We ran r2SCAN on a (001) slab of Ag2BaGeS4 (I-42m) (a half layer of Ag termination above 2 S) and found that its surface energy σ is 0.3 J m-2.
We ran HSE06 on Ag3NaSi2O6 (Pca21) and found that its calculated smallest direct gap is 2.62 eV.
We ran r2SCAN on Sn2CdCa4 (R-3m) (external pressure of 6 GPa) and found that its ΔV/V0 is -12.50 %.
We ran r²SCAN + SOC on B8 magnesium telluride (remark: The undoped crystal's own electrons and holes change the coefficient by 10 μV/K or more up to 10¹⁸ per cm³ at 900 K, and the second set's often at heavier doping and lower temperature too. Those values hang on the gap, and on giving electrons and holes the same relaxation time. r2SCAN usually makes a gap too narrow. HSE06 gives these bands a gap of 1.24 eV) and found that its undoped Seebeck coefficient at 600 K is -491 μV K⁻¹ and its undoped Seebeck coefficient at 900 K is -359 μV K⁻¹.
When Zr2BiBa3O9 (P-3m1) is calculated with r2SCAN, the total spin moment (SOC included) is 1.00 μB per formula unit.
We ran r²SCAN+rVV10 on AsS (Pbcn) and found that its band gap pressure coefficient is -114 meV/GPa, its calculated hydrostatic deformation potential of the gap (dE_g/dlnV) is 2.54 eV, its calculated direct-gap volume deformation potential aV is 2.34 eV and its B is 22.2 GPa. As measured, AsS (P21/c) has a bulk modulus of 8.1 GPa (energy-dispersive X-ray diffraction).
When Ga2CuTi3 (Cmmm) is calculated with r2SCAN, the ⟨V_Bader⟩(Ti) is 11.7 Å^3, the ⟨V_Bader⟩(Cu) is 17.2 Å^3 and the ⟨V_Bader⟩(Ga) is 19.5 Å^3.
We ran r2SCAN on Sn2Mg2Ba (I4/mmm) and found that its average interband ε₂ between 800 and 2500 nm is 13.
We ran r²SCAN+rVV10 on ordered Ba0.5Sr0.5As3 (Cm) and found that its absorption cross section per particle volume (C_abs/V) for a small sphere immersed in water, 400 to 700 nm is 7.3 μm²/μm³ and its absorption cross section per particle volume (C_abs/V) for a small sphere immersed in water, 700 to 1350 nm is 2.2 μm²/μm³.
When orthorhombic yttrium fluoride (Pnma) is calculated with revPBE, the formation energy per atom is -4.0 eV atom⁻¹. In the lab, it shows a formation enthalpy of -1718.8 kJ/mol (298 K).
We ran r2SCAN on FeCr (P4/nmm) and found that its Cr 3d partial density of states at the Fermi level per eV per Cr atom is 0.52 and its Fe 3d partial density of states at the Fermi level per eV per Fe atom is 0.93.
We ran r2SCAN on ordered Pd3Sn0.75Si0.25 (P4/mmm) and found that its worst-axis ρ0λ is 50.3 ×10⁻¹⁶ Ω m².
When La2SnS5 (Pbam) (at 600 K) is calculated with r2SCAN, the κL,a is 0.81 W/(m·K), the b-direction phonon thermal conductivity kph is 0.96 W/(m·K) and the phonon thermal conductivity parallel to c is 1.7 W/(m·K).
When Zn2ZrSc2 (Cmcm) is calculated with r2SCAN, the μ_Zr is 0.07 μ_B.
We ran r²SCAN with HSE06 band edges on a Mg-on-Al antisite (MgAl) in Al2Mg3Si3O12 (Ia-3d) (remark: further charges may be stable) and found that its N_unpaired (q = 0) is 1 and its N_unpaired (q = -1) is 0.00.
When ZnPd2NiSc4 (R-3m) is calculated with r2SCAN, the colour parameter L* is 68, the CIE a* is 7, the CIELAB b* is 9 and the chroma in the CIE L*a*b* colour space is 11.
We ran r2SCAN on a (010) slab of Au5Y2F21 (P2/c) (2 F termination above 2 F, Au, 2 F, Au2F4 and 2 F, from the bulk band edges) and found that its surface electron affinity is 7.9 eV.
We ran r²SCAN+rVV10 on TlSe-type thallium indium disulfide and found that its elastic stiffness constant C11 is 56.6 GPa, its elastic stiffness constant C12 is 18.0 GPa, its elastic stiffness constant C13 is 18.7 GPa, its elastic stiffness constant C33 is 105 GPa, its elastic stiffness constant C44 is 12.0 GPa and its elastic stiffness constant C66 is 11.7 GPa.
When Ge44Te29Se27 glass (at.%) is calculated with r²SCAN with HSE06's shift (remark: a learned potential made the glass; this method failed a lab check: Tauc gap, between like materials), the calculated Tauc bandgap Eg is 0.554 eV.
We ran r²SCAN+U on MoNdBa2O6 (C2/m) and found that its ΔE to next VB (same spin) is 1.67 eV.
We ran r²SCAN with HSE06 band edges on O on Se's site in Na2Se3 (Pnma) (site 4c at 0.25 0.25 0.84) (remark: further charges may be stable) and found that its charge-state transition level (+/0) referenced to the VBM is 0.26 eV and its donor ionization energy (+/0) is 1.14 eV.
We ran r2SCAN on ordered KNa0.5Li0.5O (Ibam) and found that its K 3p PDOS per atom integrated over occupied states is 6.0, its mean energy of the filled potassium 3p states measured from the valence band edge is -13.50 eV, its O 2p PDOS per atom integrated over occupied states is 5.4 and its mean energy of the filled oxygen 2p states measured from the valence band edge is -0.65 eV.
When CuV2O6 (P-1) (-2.4% biaxial strain in the (001) plane) is calculated with HSE06, the cell volume per atom is 13 A^3/atom.
When (In2O3)0.19(ZnO)0.357(ZrO2)0.274(HfO2)0.179 glass is calculated with r²SCAN+rVV10 (remark: a learned potential made the glass), the Cahill-Pohl minimum thermal conductivity at 300 K is 0.94 W/(m·K), the high-temperature k_min from the Cahill model is 1.1 W/(m·K), the longitudinal speed of sound is 5.14 km s⁻¹ and the shear wave velocity is 2.55 km s⁻¹.
When RuV5 (Cmmm) is calculated with r2SCAN, the elastic stiffness constant C11 is 296 GPa, the elastic stiffness constant C12 is 214 GPa, the elastic stiffness constant C13 is 154 GPa, the elastic stiffness constant C22 is 304 GPa, the elastic stiffness constant C23 is 155 GPa and the elastic stiffness constant C33 is 363 GPa.
When Nb3LiCl8 (Cmce) is calculated with r2SCAN, the average QTAIM charge of Li is 0.91 e, the average QTAIM charge of Nb is 1.39 e and the average QTAIM charge of Cl is -0.64 e.
When Cu2ScAs2 (P-3m1) is calculated with r2SCAN, the As 4p PDOS per atom integrated over occupied states is 4.2 and the occupied As 4p band center relative to the Fermi level is -3.26 eV.
We ran rVV10 on Mo3S2Se4 (P-3m1) and found that its lowest zone-center optical phonon frequency (negative if imaginary) is 19.43 cm-1.
When Au2Sr5O8 (I4/mmm) is calculated with r²SCAN shifted to the HSE06 gap, the direct-transition absorption onset at α = 1 × 10⁴ cm⁻¹ is 3.87 eV, the calculated optical absorption onset relative to Eg is 0.89 eV, the direct-transition absorption onset at α = 10 × 10⁴ cm⁻¹ is 4.84 eV, the direct-transition absorption coefficient α(589 nm) is 0.00 per μm and the ideal solar cell efficiency η (thickness L = 0.5 μm, direct absorption) is 0.5 %.
We ran r2SCAN on Pt6Ge5 (P21/m) and found that its nearest-neighbour Pt–Ge distance is 2.41 Å.
We ran r2SCAN on SnAg4Mg5 (P4/mmm) and found that its G is 19.6 GPa, its Young's modulus of elasticity is 53.3 GPa, its Poisson's ratio ν is 0.36, its mass density is 5.83 g/cc, its B is 63.5 GPa and its universal elastic anisotropy (AU) is 2.4.
When Ti11Zr2Hf2Cs8GeO35Te (P1) is calculated with r2SCAN, the mass density is 4.36 g/cc, the energy relative to competing phases is 44 meV/atom and the E_coh per atom is 6.14 eV atom⁻¹.